r2SCAN+U predicts that CaMo<sub>2</sub>O<sub>4</sub> in Pmmn has a modulus of rigidity of 42.8 GPa, an E of 114 GPa, a Poisson coefficient of 0.33, a D<sub>calc</sub> of 5.23 g/cm3, a bulk modulus (K) of 109 GPa and a universal anisotropy of 0.54. r2SCAN gives MgIn<sub>5</sub> in C2/m an In-5s N(E<sub>F</sub>) per eV per In atom of 0.13 and an In-5p N(E<sub>F</sub>) per eV per In atom of 0.29. HSE06+SOC gives MgCdGe<sub>2</sub>As<sub>4</sub> in I-4 an intrinsic Seebeck coefficient along the a axis at 600 K of -652 μV/K, an intrinsic Seebeck coefficient along the a axis at 900 K of -427 μV/K, a Seebeck coefficient along c at zero doping and T = 600 K of -557 μV/K and a Seebeck coefficient along c at zero doping and T = 900 K of -374 μV/K. r2SCAN predicts that Dy<sub>4</sub>Sb<sub>3</sub> in I-43d has a resistivity temperature coefficient α at 300 K of 0.34 % per K, an electrical resistivity at 77 K of 26 μΩ cm, a resistivity of a 8 nm nanowire along the most favorable of the three axes at 300 K of 140 μΩ cm, a current-weighted average electron MFP ⟨ℓ⟩ at 300 K of 2.0 nm, a transport relaxation time τ<sub>tr</sub> (Drude model, 300 K) of 6.9 fs and a Wiedemann–Franz estimate of κ<sub>e</sub> at T = 300 K of 6.0 W m⁻¹ K⁻¹. r2SCAN predicts that Pd<sub>14</sub>ZnBi in P4/mmm has an average volume of palladium atoms by Bader partitioning of 15.5 Å^3, an average volume of zinc atoms by Bader partitioning of 11.6 Å^3 and an average volume of bismuth atoms by Bader partitioning of 17.1 Å^3. r2SCAN gives HfNbCAs in P63mc a real part of the dielectric function at 633 nm of 0.42 and an imaginary part of the relative permittivity at 633 nm of 18. PBEsol+DMFT gives the (11-20) surface of Co2Ni2InSb in P-6m2 (8.5 Å film) (remark: not the ground state) a largest persistent d-electron local moment in the paramagnet of 1.079 μ_B, a largest instantaneous d-electron local moment of 1.656 μ_B and a mass enhancement m*/m of 2.645. r2SCAN predicts that delta′-NbN in P63/mmc has a Debye temperature (elastic) of 760.6 K. Experiment gives NbN (hexagonal epsilon-NbN, P63/mmc) a Debye temperature of 738 K (ceramic, 300 K, from elastic constants, ultrasonic interferometry).